At the PBEsol with spin–orbit coupling level, SnCdLi2 (Fm-3m) shows a plasma energy of 6.5 eV, a root mean square Fermi speed of 1.01 ×10⁶ m/s, a coupling weighted logarithmic mean phonon energy of 7.6 meV, a coupling weighted root mean square phonon energy of 16 meV, a lambda times mean square phonon energy of 170 meV² and a phonon energy below which half of lambda lies of 6.7 meV.
At the the study of a defect (r2SCAN+rVV10, against HSE06's band edges) level, H at an interstitial site in Bi2O6S (C2/c) shows a defect's formation energy in mid-gap, under the growth that favours it of 0.76 eV.
At the r2SCAN+D3(BJ) level, Cs6GaBAs4 (C2) shows a mean electron mass of 0.37 electron masses.
At the r²SCAN level, the (10-10) surface of TaGe2 (P6222) (ending in half a plane of Ta over 2 Ge) shows an outer atoms move out from slab middle (Ta) of -0.47 Å.
According to r2SCAN+rVV10, C7H5CuN6S (P21/c) has a volume of 10.9 Å³ per atom.
According to vdW-DF2, W2HfO8 (P-3m1) has an elastic constant C13 of 22.98 GPa, an elastic constant C33 of 20.10 GPa, an elastic constant C44 of 12.59 GPa and a Poisson's ratio (Hill average) of 0.298.
At the r2SCAN+U level, W2ZnO6 (Pmn21) shows a volume of 11.6 Å³ per atom.
At the r²SCAN level, Li2S (Pnma) shows a shear modulus of 22.6 GPa, a Young's modulus of 57.3 GPa, a Poisson ratio of 0.27, a density of 1.77 g/cm³, a hydrostatic bulk modulus of 41.6 GPa and a universal anisotropy index of 2.6. In the lab, it shows a bulk modulus of 137 GPa (anti-PbCl2 type). In the lab, Li2S (Fm-3m) shows a density of 1.66 g/cm³.
At the r2SCAN+rVV10 level, GaLa4AsSe2 (P2/m) shows a plasma frequency of 1.91 eV, a rms Fermi velocity of 3.77 ×10⁵ m/s, a resistivity times mean free path of 53.7 ×10⁻¹⁶ Ω m², a lowest plasma frequency of 1.86 eV, a highest plasma frequency of 1.96 eV and a resistivity times mean free path along best axis of 49.0 ×10⁻¹⁶ Ω m².
At the HSE level, TiMgTeO6 (P-31c) shows an electronic permittivity of 3.94, a refractive index of 1.98, a birefringence of 0.324, a reflectance below the gap of 0.109 and an electronic polarisability of 11.9 Å³ per formula unit.
According to r2SCAN+rVV10, ThSe2 (Pnma) has a shear modulus of 32.8 GPa, a Young's modulus of 87.4 GPa, a Poisson ratio of 0.33, a density of 8.48 g/cm³, a hydrostatic bulk modulus of 87.1 GPa and a universal anisotropy index of 0.46. As measured, it has a density of 8.5 g/cm³.
At the DFT-LDA level, MgGeO3 (P21/m) (pressure: 3 GPa) shows a calculated smallest direct gap of 3.336 eV. In the lab, MgGeO3 (Pbca) at ambient pressure shows an optical gap of 5.68 eV (polycrystal, 295 K, diffuse reflectance).
According to GFN1-xTB (tight binding), WSSe (P-6m2) (+2.4% shear, axes [1-100] and [0001]) (remark: doubtful: it relaxed to a cell whose proportions differ from the given one's by over 8%) has a lowest optical phonon at the zone centre (negative if imaginary) of 22.44 cm⁻¹.
According to r²SCAN, Zr2RhGa2 (C2/m) has a width of hyperbolic range of 0.00 eV and a mean interband ε2 from 800 to 2500 nm of 38.
At the r²SCAN level, Al3Fe14Dy2 (R-3m) shows a resistivity times mean free path along worst axis of 20.7 ×10⁻¹⁶ Ω m² and a spin polarisation of current of 76 %.
According to N12, Zn2MgSe2Te (Imm2) has a volume of 25.5 Å³ per atom.
At the HSE level, AmFeCaNaO6 (F-43m) shows a calculated band gap of 1.63 eV.
According to r²SCAN, LiGeSbO5 (C2/c) has a hole mass (at 4° from [101]) of 2.0 m_e, a hole mass (at 12° from [10−1]) of 4.0 m_e and a hole mass (along b) of 5.0 m_e.
At the r2SCAN+rVV10 level, a film of cubic LaPb3 (110) on orthorhombic Sc2Se3 (001) (remark: this method failed a lab check: work of separation) shows a work of separation of 0.90 J/m².
At the r²SCAN level, melt-quenched amorphous SiYOxNy (Si:Y = 93:7, O:N = 31:69) (remark: a learned potential made the glass) shows a static dielectric constant of 7.93.
According to HSE, Ga3AgBa (I4mm) (ε_biax = +1.6% in the (001) plane) (remark: doubtful) has an energy relative to the unstrained cell of 2.166 meV/atom.
According to r2SCAN+rVV10, Be2(BO3)(OH)·H2O (P1) has a mean on site force constant (Be) of 291 N/m, a mean on site force constant (H) of 223 N/m, a mean on site force constant (B) of 694 N/m and a mean on site force constant (O) of 445 N/m.
At the r²SCAN level, a neutral Ti vacancy in Ti3O (P-31c) (under titanium-rich conditions) shows a unrelaxed formation energy of 3.29 eV and a change of net moment of 0.0 μB.
At the r2SCAN+rVV10 level, melt-quenched amorphous Y0.7Al0.11Zr0.1Hf0.09O1.595 (remark: a learned potential made the glass) shows a density of 5.43 g/cm³.